Simulation summary

tetragonal AlGaRb2Sn4 (I-42d) by HSE06 hybrid DFT → calculated E_g (direct) 0.82 eV
trigonal Li4Mg2S4Sb2Sr3 (P-3m1) by HSE06 hybrid DFT → calculated E_g (direct) 2.15 eV, calculated SOC-corrected band gap 1.58 eV
AgBO2 (Cc) by r2SCAN meta-GGA → calculated E_g (direct) 1.75 eV
tetragonal InSb (indium antimonide) (P4_2/mnm) by HSE06 hybrid DFT → calculated E_g (direct) 0.41 eV, calculated SOC-corrected band gap 0.16 eV, calculated E_g^dir (with SOC) 0.16 eV; vs experimental value: InSb (sphalerite, F-43m): band gap = 0.18 eV (at Γ); InSb (zincblende, F-43m): band gap = 0.17 eV (300 K)
YSF (C2/m) by HSE06 hybrid DFT → calculated E_g (direct) 3.93 eV, calculated SOC-corrected band gap 3.93 eV
rock-salt strontium selenide, geometry: r2SCAN-rVV10 by PBE0 → calculated E_g (direct) 4.40 eV; vs experimental value: smallest direct gap = 4.47 eV (NaCl type, single crystal, 2 K, direct gap at X point)
monoclinic GdHS2 (P2_1/m) by HSE06 hybrid DFT → calculated E_g (direct) 3.03 eV
TiSnCl6 (C2/m) by HSE06 hybrid DFT → calculated E_g (direct) 1.74 eV, calculated SOC-corrected band gap 1.68 eV, calculated E_g^dir (with SOC) 1.73 eV
trigonal Ca2S3Sr (P-3m1) by HSE06 hybrid DFT → calculated E_g (direct) 4.16 eV, calculated SOC-corrected band gap 3.36 eV
cubic WN2 (tungsten dinitride) (Fd-3m) by GW (G0W0 from r²SCAN) → calculated E_g (direct) 1.45 eV, QP renormalization factor Z_VBM 0.70, quasiparticle weight at the conduction band minimum 0.74, calculated SOC-corrected band gap 1.40 eV, calculated E_g^dir (with SOC) 1.40 eV
Li4GeRuO6 (C2) by HSE06 hybrid DFT → calculated E_g (direct) 1.78 eV
orthorhombic C12H8Br2N4Ni (Pnnm) by HSE06 hybrid DFT → calculated E_g (direct) 3.06 eV
TlSbP2Se6 (P21) by HSE06 hybrid DFT → calculated E_g (direct) 2.12 eV, calculated SOC-corrected band gap 1.98 eV, calculated E_g^dir (with SOC) 2.02 eV; vs experimental value: band gap = 1.68 eV (powder, diffuse reflectance)
C8H18N2O4 (P-1) by HSE06 hybrid DFT → calculated E_g (direct) 6.91 eV, calculated SOC-corrected band gap 6.78 eV
hexagonal MgN3Ta2 (P6_3/mcm) by HSE06 hybrid DFT → calculated E_g (direct) 0.16 eV, calculated SOC-corrected band gap 0.00 eV
AgTeO3 (P21/c) by HSE06 hybrid DFT → calculated E_g (direct) 3.18 eV, calculated SOC-corrected band gap 3.00 eV, calculated E_g^dir (with SOC) 3.15 eV
monoclinic Sr3Al2O6 (tristrontium aluminate) (P2_1) by HSE06 hybrid DFT → calculated E_g (direct) 4.67 eV; vs experimental value: Sr3Al2O6 (Pa-3): band gap = 6.3 eV
monoclinic C7H15F6N2O2P (P2_1) by HSE06 hybrid DFT → calculated E_g (direct) 6.42 eV, calculated SOC-corrected band gap 6.42 eV
triclinic Na4O5Po (P-1) by HSE06 hybrid DFT → calculated E_g (direct) 2.82 eV
monoclinic CeCl3F (C2/m) by HSE06 hybrid DFT → calculated E_g (direct) 2.17 eV, calculated SOC-corrected band gap 1.96 eV, calculated E_g^dir (with SOC) 1.99 eV
monoclinic Ca2FeO6Ta (P2_1/c) by r²SCAN+U → calculated E_g (direct) 2.74 eV, calculated SOC-corrected band gap 2.69 eV
NaAlTe2 (I4/mcm) by B3LYP → calculated E_g (direct) 2.52 eV, calculated SOC-corrected band gap 2.44 eV, ρ_calc 4.03 g/cm3, energy above the convex hull of competing phases 73 meV/atom
NiO2 (Pnnm) by HSE06 hybrid DFT → calculated E_g (direct) 0.58 eV
cubic At6Rb2Ti (Fm-3m) by HSE06 hybrid DFT → calculated E_g (direct) 1.43 eV, calculated SOC-corrected band gap 0.96 eV, calculated E_g^dir (with SOC) 1.00 eV